trigonal LaSnSbO6 (space group P312, No. 149) by a calculation of effective masses (r2SCAN on HSE06's structure, without spin-orbit coupling) → hole mass in the lightest direction 3.20 mₑ, hole mass in the heaviest direction 5.12 mₑ, holes' distance to the next band at their edge 0.42 eV, electrons' least distance to the next band, among the states near their edge 1.40 eV, holes' least distance to the next band, among the states near their edge 0.04 eV
orthorhombic Sc2Al12H (space group Cmmm, No. 65), non-spin-polarized by r2SCAN meta-GGA → volume 15.7 Å³ per atom
BaSrVO4 (space group P4/nmm) by r2SCAN+U → largest atomic moment 0.77 μB, magnetisation 0.00 T, lead of parallel spins over the best other order -57 meV per magnetic atom
tetragonal KEuCu2Te4 (space group P4mm, No. 99) by r2SCAN meta-GGA → formation energy -0.79 eV per atom
rock-salt calcium sulfide (space group Fm-3m, No. 225), under uniaxial strain of +2% in the [001] direction, other dimensions fixed by PBEsol+D3 → hole mass (harmonic mean over directions) 0.462 m_e
trigonal WMoCGe (space group P3m1, No. 156) by GGA-PBEsol (remark: without LO-TO splitting) → highest zone-center phonon 596 cm⁻¹
trigonal HgGaSe (space group P3m1, No. 156) by r2SCAN meta-GGA → density 6.83 g/cm³, cohesive energy 2.37 eV/atom
tetragonal Ti4N5 (space group I4/m, No. 87) by GGA-PBEsol → volume 10.0 Å³ per atom
tetragonal YPt2Si2 (space group I4/mmm, No. 139) by r2SCAN meta-GGA → density 10.39 g/cm³, cohesive energy 6.06 eV/atom, states at Fermi level 0.54 per eV per atom
cubic palladium diselenide, (100) surface, 12.4 Å thick layer by PW91 (remark: doubtful: it includes the strain energy of another functional's geometry) → surface energy 0.23 J/m²
tetragonal NaBi (space group P4/mmm, No. 123) by r2SCAN meta-GGA → width of the clear window above the lowest plasmon 0.28 eV, width of the hyperbolic range of photon energy 2.09 eV, chroma C* 1, lightness L* 88, redness a* 0.00, yellowness b* -1
tetragonal potassium borohydride (KBH4) (space group P42/nmc, No. 137) by r2SCAN+rVV10 → magnetic moment 0.00 μB per atom
La2ZrSe5 (space group Pnma) by HSE06 hybrid DFT → calculated band gap 1.42 eV
hexagonal PbNbSe2 (space group P63/mmc, No. 194) by r2SCAN meta-GGA → plasma energy in r2SCAN 4.22 eV, resistivity at 300 K of a square wire 8 nm wide in r2SCAN 48.5 μΩ cm, phonon-limited resistivity at 77 K by Ziman's formula in r2SCAN 9.38 μΩ cm, rise of the phonon-limited resistivity with temperature at 300 K in r2SCAN 0.35 % per K, Drude lifetime of the electrons at 300 K in r2SCAN 6.0 fs, ratio of the highest to the lowest resistivity by direction in r2SCAN 2.77
NbSiAs (space group P4/nmm) by GGA-PBEsol → volume 15.8 Å³ per atom; vs measured: volume 16.04 Å³/atom (diffraction)
cubic W3Ag (space group Pm-3m, No. 221) by GGA-PBE → density of states within about 0.2 eV of the Fermi level 0.571 states/eV per atom, mean Fermi velocity 6.112 10⁵ m/s
cubic TaMo3C4 (space group Pm-3m, No. 221), same cell size and shape as TaTi3C4 by GGA-PBEsol → Poisson's ratio (Hill average) 0.280, longitudinal speed of sound in a polycrystal 7.895 km/s, transverse speed of sound in a polycrystal 4.366 km/s, elastic Debye temperature 667.1 K
t-zirconia by r2SCAN meta-GGA → magnetic moment 0.00 μB per atom
tetragonal lithium aluminum hydride (LiAlH4) (space group I-4, No. 82) by r2SCAN meta-GGA → volume 15.4 Å³ per atom; vs measured: LiAlH4 (P21/c): volume 11.47 Å³/atom (diffraction)
tetragonal titanium(III) oxyfluoride (TiOF) (space group P4/mmm, No. 123) by r2SCAN+rVV10 (remark: the magnetic order is undecided) → magnetic moment 0.00 μB per atom
cubic copper (Cu) (space group Fm-3m, No. 225), (001)-plane biaxial strain: +2.25%, cell clamped out of plane by GGA-PBEsol → phonon-limited resistivity at 300 K 1.9 μΩ cm; vs measured: unstrained Cu (fcc, Fm-3m): resistivity 1.7 μΩ cm (298 K)
monoclinic In3ICl2 (space group P21/m, No. 11) by r2SCAN+rVV10 → hole mass in the heaviest direction 1.75 mₑ, holes' distance to the next band at their edge 1.00 eV, electrons' least distance to the next band, among the states near their edge 0.39 eV, holes' least distance to the next band, among the states near their edge 0.74 eV, mean mass of the heavier carrier 0.34 mₑ
orthorhombic SbTeF (space group Amm2, No. 38) by r2SCAN+D4 → volume 25.9 Å³ per atom
ScPdCu4 (space group F-43m) by anisotropic Eliashberg theory in PBEsol → superconducting temperature by anisotropic Eliashberg theory 0.0 K
trigonal CaY2I6 (space group P312, No. 149) by r2SCAN+rVV10 → magnetic moment 0.00 μB per atom
tetragonal KMn2CuAs2 (space group I41md, No. 109) by r2SCAN meta-GGA → largest atomic moment 4.04 μB, magnetisation 0.00 T, lead of parallel spins over the best other order -389 meV per magnetic atom
C14 TiMn2, non-spin-polarized by r2SCAN meta-GGA → shear modulus 53 GPa, Young's modulus 148 GPa; vs measured: TiMn2 (P63/mmc): Young's modulus 217 GPa (micro-indentation at room temperature)
tetragonal Cs2HF (space group P4/mmm, No. 123) by GGA-PBEsol → transverse speed of sound in a polycrystal 1.490 km/s, elastic Debye temperature 162.8 K
tetragonal LiAg2SO4 (space group I4/mmm, No. 139) by TASK → calculated excess of the least direct gap over the band gap in TASK 0.00 eV
tetragonal ordered Mg0.5Zn0.25Cd0.25Te (space group P-4m2, No. 115), 2/2 SL by GGA-PBEsol → density 4.750 g/cm³, mean distance to the nearest neighbour 2.738 Å, lattice constant a 4.487 Å, lattice constant c 25.58 Å, mean distance from Cd to its 4 nearest neighbours 2.802 Å, mean distance from Zn to its 4 nearest neighbours 2.667 Å
cubic ZrAg2Zn (space group Fm-3m, No. 225) by PET-OMAD-S (machine-learned potential) → volume 17.2 Å³ per atom
KICl (space group I4/mmm) by HSE06 hybrid DFT → calculated least direct gap 2.70 eV